DFT results

| Compound | Space group | System | Functional | Remark | Result | lab value |
|---|---|---|---|---|---|---|
| Na4AuTeO6 | C2/m, no. 12 | - | DFT-r2SCAN | - | max. atomic moment 0.41 Bohr magnetons; magnetization 0.00 T; energy of the lowest non-ferromagnetic order relative to the ferromagnetic state -70 meV per magnetic atom | - |
| ZnTe with dopant densities of 10^17.5 cm⁻³ for P and 10^17.5 cm⁻³ for S after growth at 1000 °C with anion share 0.2 | - | - | VASP (PBEsol) | - | log₁₀ of the hole density in cm⁻³ 18.46; acceptor energy level 0.0447 eV; log10 of the compensating charge concentration in cm⁻³ 14.44; supersaturation expressed as a chemical potential difference -0.825 eV | - |
| delafossite InCuO2 | R-3m, no. 166 | - | PET-OMat-S (machine-learned potential) | - | V/N 14 Å3/atom | volume = 13.60 Å³/atom (diffraction) |
| NaBeSnF7 | P2_1/c, no. 14 | - | r2SCAN+rVV10 | - | ε_s 4 | - |
| NiCoF6 | P2_1/c, no. 14 | - | r2SCAN+U | - | computed band gap E_g 1.6 eV | - |
| LuAP (LuAlO3) | R-3c, no. 167 | - | DFT-r2SCAN | - | computed min. direct gap 6.04 eV | - |
| potassium thiogallate (KGaS2) | C2/c, no. 15 | spin-restricted | optB86b-vdW | - | V/N 26 Å3/atom | - |
| Li3PtH6 | P-3m1, no. 164 | - | DFT-r2SCAN | - | net spin moment 0.0 μ_B/atom | - |
| NaCdP | Pnma, no. 62 | - | DFT-r2SCAN | - | V/N 21 Å3/atom | - |
| NbMoN2 | Imm2 | - | DFT-r2SCAN | - | computed band gap E_g 0.0 eV | - |
| A-type lanthanum(III) oxide | - | 6 GPa | PET-OMAD-S (machine-learned potential) | doubtful: it relaxed to a cell whose proportions differ from the given one's by over 8% | minimum optical phonon frequency ω_min at the Γ point (imaginary modes negative) 124.2 1/cm | - |
| LiTi2TcIn2 | P4/mmm | - | DFT-r2SCAN | - | V/N 17 Å3/atom | - |
| ordered Cd0.5Zn0.5Sb2 | F222, no. 22 | - | DFT-r2SCAN | - | ε_∞ 22.65 | - |
| Co2MnMoO8 | C2/m | - | PBE+U | - | highest spin moment of any atom 3.020 Bohr magnetons | - |
| CsCl-type TiTc | - | - | DFT-r2SCAN | - | density ρ 8.20 g/cm3; crystal binding energy relative to isolated atoms 6.00 eV atom⁻¹; D(E_F) 0.79 per eV per atom | - |
| magnesium nitride chloride (Mg2NCl) | R-3m, no. 166 | - | DFT-r2SCAN | - | computed min. direct gap 3.05 eV | - |
| Ca2Pt | Fm-3m, no. 225 | - | DFT-r2SCAN | - | density ρ 5.48 g/cm3; decomposition energy (negative if stable) 13 meV/atom; crystal binding energy relative to isolated atoms 4.09 eV atom⁻¹; D(E_F) 0.22 per eV per atom | - |
| rock-salt NaCl | Fm-3m, no. 225 | 4 GPa | PET-OMAD-S (machine-learned potential) | - | polycrystalline shear modulus in the Voigt-Reuss-Hill approximation 20.47 GPa; Young's modulus (Voigt–Reuss–Hill average) 53.04 GPa; elastic stiffness c11 96.10 GPa; elastic stiffness c12 16.81 GPa; elastic stiffness c44 12.71 GPa; Poisson's ratio ν_H in the Hill approximation 0.296 | NaCl (Fm-3m) at ambient pressure: Young's modulus = 40.1 GPa, Poisson's ratio = 0.24 (Voigt average from experimental elastic constants); NaCl (cubic, Fm-3m) at ambient pressure: C12 = 12.9 GPa (298 K); NaCl (halite, Fm-3m) at ambient pressure: shear modulus = 15.3 GPa, C44 = 12.8 GPa (single crystal, 298 K); NaCl (rocksalt, Fm-3m) at ambient pressure: C11 = 48.5 GPa |
| lanthanum dioxymonocyanamide (La2O2(CN2)) | P-3m1, no. 164 | - | DFT-r2SCAN | - | density ρ 4.99 g/cm3; decomposition energy (negative if stable) -67 meV/atom; crystal binding energy relative to isolated atoms 6.72 eV atom⁻¹ | - |
| LiBaTeF | P4/nmm, no. 129 | - | r2SCAN+rVV10 | without LO-TO splitting | highest optical phonon frequency at Γ 372 1/cm | - |
| Cu2ZnO2 | P4_12_12, no. 92 | - | DFT-r2SCAN | - | density ρ 6.20 g/cm3; decomposition energy (negative if stable) 54 meV/atom; crystal binding energy relative to isolated atoms 3.89 eV atom⁻¹ | - |
| anti-CdCl2-type cesium monoxide | - | 4.5 GPa | PET-OMAD-S (machine-learned potential) | - | K_0 32 GPa | - |
| BaIrSbF | P4/mmm | - | DFT-r2SCAN | - | K_0 71 GPa | - |
| Li2Zn2(CO3)3 | R32, no. 155 | - | DFT-r2SCAN | - | density ρ 3.55 g/cm3; decomposition energy (negative if stable) 26 meV/atom; crystal binding energy relative to isolated atoms 5.12 eV atom⁻¹ | - |
| ScNbN2Br2 | Pmm2 | sheet, 2 layers | MACE-MPA-0+D3(BJ) (machine-learned potential) | - | cleaving energy 0.3 J m⁻² | - |
| Ca3Ni4In4 | I-43m, no. 217 | - | anisotropic Eliashberg theory in PBEsol | - | superconducting critical temperature T_c (anisotropic Migdal–Eliashberg) 0.0 K | - |
| Ti3CN | R3m, no. 160 | - | DFT-PBEsol | - | net spin moment 0.0 μ_B/atom | - |
| Li3Al2(PO4)3 | P1, no. 1 | - | DFT-HSE06 | - | computed band gap E_g 7.1 eV | - |
| MnInGaO4 | R3m, no. 160 | double counting: following, kelvin: 600 | PBEsol+DMFT at 600 K, paramagnetic | - | PM-state E_gap (DMFT) 1.7 eV; largest screened local moment along one axis from paramagnetic DMFT 4.8 Bohr magnetons; largest equal-time local moment ⟨m_z²⟩^(1/2) from dynamical mean-field theory (DMFT) 4.84 Bohr magnetons | - |
| Rb2PtC2 | P-3m1, no. 164 | - | DFT-HSE06 | - | computed min. direct gap 1.81 eV | - |
| ordered Cs1.5Na0.5O | R-3m, no. 166 | - | r2SCAN+rVV10 | - | computed Kane parameter E_p for the transition across the lowest direct bandgap 0.26 eV; computed absorption onset relative to the band gap 0.33 eV | - |
| ordered GaI0.5Br0.5 | Cm, no. 8 | - | r2SCAN+D4 | - | density ρ 4.15 g/cm3 | - |